DFT results

CeMgInCl$_6$ (space group P$\bar{3}$1c, No. 163) by DFT-HSE06 => computed band gap 4.37 eV
TiRhAs(210) slab (space group Pnma, No. 62) by DFT-r2SCAN => work function 4.37 eV
NaBa$_3$Si$_{23}$ silicon clathrate by DFT-r2SCAN => shear modulus 52.1 GPa, Young's modulus 129 GPa, Poisson ratio 0.24, density 3.30 g/cm³, hydrostatic bulk modulus 84.1 GPa, universal anisotropy index 0.01
Sb$_4$As$_2$Se$_3$ (space group C2/m, No. 12) by r²SCAN+rVV10 => interband ε2 (0.5 eV) 77, interband ε2 (0.75 eV) 48, interband ε2 (1 eV) 37, interband ε2 (1.25 eV) 35, interband ε2 (1.5 eV) 35, interband ε2 (2 eV) 27
BaSr$_2$S$_3$ (space group Immm, No. 71) by PBEsol+SOC => volume 28.3 Å³ per atom
Y$_3$Zn$_2$CdIn$_6$ (space group C2/m, No. 12) by PET-OMAD-S (machine-learned potential) => lowest optical phonon at the zone centre (negative if imaginary) 27.81 cm⁻¹
TiCu$_2$Al$_2$Si$_3$P$_8$ (space group P$\bar{4}$, No. 81) by DFT-r2SCAN => magnetic moment 0.00 μB per atom
HfPt (space group Cmcm, No. 63), in the unit cell of TiPt by OFR2 => computed band gap 0.00 eV
CaYbAgSi3 (space group Fmmm) by DFT-r2SCAN => resistivity times mean free path along worst axis 71.1 ×10⁻¹⁶ Ω m²
TlIn$_2$F$_4$ (space group P1, No. 1) by DFT-r2SCAN => electrons per atom (filled shells, Tl 6s) 1.8, band centre from the valence band top (filled shells, Tl 6s) -4.23 eV, electrons per atom (filled shells, Tl 6p) 0.6, band centre from the valence band top (filled shells, Tl 6p) -4.09 eV, electrons per atom (filled shells, In 5s) 1.1, band centre from the valence band top (filled shells, In 5s) -3.11 eV
Ba$_2$MgC$_6$O$_6$N$_6$ (space group R$\bar{3}$, No. 148), F dopant on an O site by r²SCAN with HSE06 band edges (remark: further charges may be stable) => transition level above valence band (+1/-1) 3.87 eV, transition level below conduction band (+1/-1) 1.83 eV
VWSe$_3$Te (space group P3m1, No. 156) by HSE06+D3(BJ) => computed band gap 0.28 eV
Cu$_6$Se$_2$S (space group C2/m, No. 12) by DFT-r2SCAN => electrons per atom (filled shells, Cu 3d) 9.8, band centre from the Fermi level (filled shells, Cu 3d) -3.09 eV, electrons per atom (filled shells, Se 4p) 4.8, band centre from the Fermi level (filled shells, Se 4p) -4.12 eV, electrons per atom (filled shells, S 3p) 5.0, band centre from the Fermi level (filled shells, S 3p) -5.16 eV
KSbSe$_2$ (space group P$\bar{1}$, No. 2) by r²SCAN+rVV10 => gap slope with pressure -90.8 meV/GPa, computed gap slope with log volume 1.82 eV, hydrostatic bulk modulus 20.1 GPa
R$\bar{3}$m Bi$_2$Se$_3$(0001) with a P$\bar{3}$1m InSiTe$_3$(0001) overlayer by r²SCAN+rVV10 => work of separation 0.29 J/m², shortest distance across 3.82 Å, interface dipole -0.11 eV
MoSe$_4$Br (space group P$\bar{1}$, No. 2) by r²SCAN+rVV10 => electron effective mass 0.69 electron masses
Tl$_2$NiCl$_2$F$_2$ (space group C2/m, No. 12) by r²SCAN+U+rVV10 shifted to the HSE06 gap => refractive index at 589 nm (nearly perpendicular to the ab plane) 2.01, refractive index at 589 nm (at 6° from a) 2.02, refractive index at 589 nm (along b) 2.08
schafarzikite-type MgSb$_2$O$_4$, Te dopant on a Sb site, at the defect's most favorable μ limit by r²SCAN with HSE06 band edges => formation energy with Fermi level in mid gap 1.11 eV
ordered Ta$_{0.5}$Nb$_{2.5}$In (space group I4/mmm, No. 139) by r²SCAN+SOC => volume 18.8 Å³ per atom
MoCo3 (space group P-6m2) by DFT-r2SCAN => largest atomic moment 1.96 μB, magnetisation 0.00 T, size of the spin polarisation at Fermi level 0.00 %, lead of parallel spins over the best other order -10 meV per magnetic atom
YIrSi$_2$ (space group Cmcm, No. 63) by DFT-r2SCAN => electrons per atom (filled shells, Y 4d) 2.1, band centre from the Fermi level (filled shells, Y 4d) -2.72 eV, electrons per atom (filled shells, Ir 5d) 8.2, band centre from the Fermi level (filled shells, Ir 5d) -3.50 eV, electrons per atom (filled shells, Si 3p) 2.8, band centre from the Fermi level (filled shells, Si 3p) -3.87 eV
cubic In$_2$O$_3$, O vacancy next to an O vacancy by DFT-HSE06 => net spin moment (charge +4) 0 μB, net spin moment (charge +2) 0 μB
Ca$_2$MnCr$_2$O$_8$·2H$_2$O (space group P$\bar{1}$, No. 2) by DFT-HSE06 => computed band gap 2.32 eV
VRhCoIr (space group Pmmm, No. 47), -1.6% equibiaxial strain in (001) by DFT-r2SCAN (remark: doubtful) => energy relative to the unstrained cell 11.27 meV/atom
Lu$_2$Ru$_{0.75}$Ti$_{1.25}$O$_7$ (space group Fd$\bar{3}$m, No. 227), random mixed crystal by DFT-r2SCAN => formation energy -3.15 eV per atom
Sr$_2$GaSnN (space group P2$_1$/m, No. 11) by r²SCAN+rVV10 => states at the Fermi level 0.056 per eV per atom
Cu3O2(SeO4) (space group Cmc21) by DFT-r2SCAN => formation energy -0.62 eV per atom
trigonal RbK2GdTa2O8 (space group #164) by DFT-r2SCAN => hole mass (in the ab plane) 6.7 m_e, hole mass (along c) 6.0 m_e
C$_3$HAg$_2$N$_3$O$_3$ (space group C2/c, No. 15) by r²SCAN+rVV10 => formation energy -0.52 eV per atom
RhSn$_2$ (space group Cmce, No. 64), -1% uniaxial strain parallel to [100] by DFT-r2SCAN => volume 20.4 Å³ per atom; vs expt.: unstrained RhSn2 (I4/mcm): volume 19.25 Å³/atom (diffraction)
GeO$_2$ (space group I$\bar{4}$2d, No. 122) by DFT-r2SCAN => vibrational free energy (50 K) 79 meV/atom, vibrational free energy (100 K) 77 meV/atom, vibrational free energy (200 K) 68 meV/atom, vibrational free energy (298 K) 51 meV/atom, vibrational free energy (600 K) -32 meV/atom, vibrational free energy (1000 K) -196 meV/atom
MoFeIr2 (space group I4/mmm) by DFT-r2SCAN => resistivity times mean free path along worst axis 8.93 ×10⁻¹⁶ Ω m², spin polarisation of current -7 %